DFT results

PBEsol+D3(BJ) run on Ga2AlN2P (space group P3m1), at 15 GPa finished: density of states within about 0.2 eV of the Fermi level = 0.101 states/eV per atom
r2SCAN run on rutile tin(IV) oxide, +1.2% (110) biaxial strain finished: lowest optical phonon at the zone centre (negative if imaginary) = 131.8 cm⁻¹, mean lattice thermal conductivity at 300 K = 39.48 W/(m K), lattice thermal conductivity across the c axis at 300 K = 33.86 W/(m K), lattice thermal conductivity along the c axis at 300 K = 50.71 W/(m K), mean lattice thermal conductivity at 300 K with a single isotope of each element = 41.48 W/(m K) [experiment: unstrained SnO2 (P42/mnm): thermal conductivity 0.311 W/(cm K), or 31.1 W/(m K) (ceramic, 315 K, 98 wt% SnO2, bulk density 6.5 g/cm3), thermal conductivity 98 W/(m K) (along c, 300 K); unstrained SnO2 (rutile, P42/mnm): thermal conductivity 55 W/(m K) (in the basal plane)]
r2SCAN+D3(BJ)-ATM run on MgBeZn2Se4 (space group P3m1) finished: static dielectric constant = 8.4
PBEsol run on ordered Sn0.5Si0.5P (space group I-42d) finished: lowest optical phonon at the zone centre (negative if imaginary) = 53.84 cm⁻¹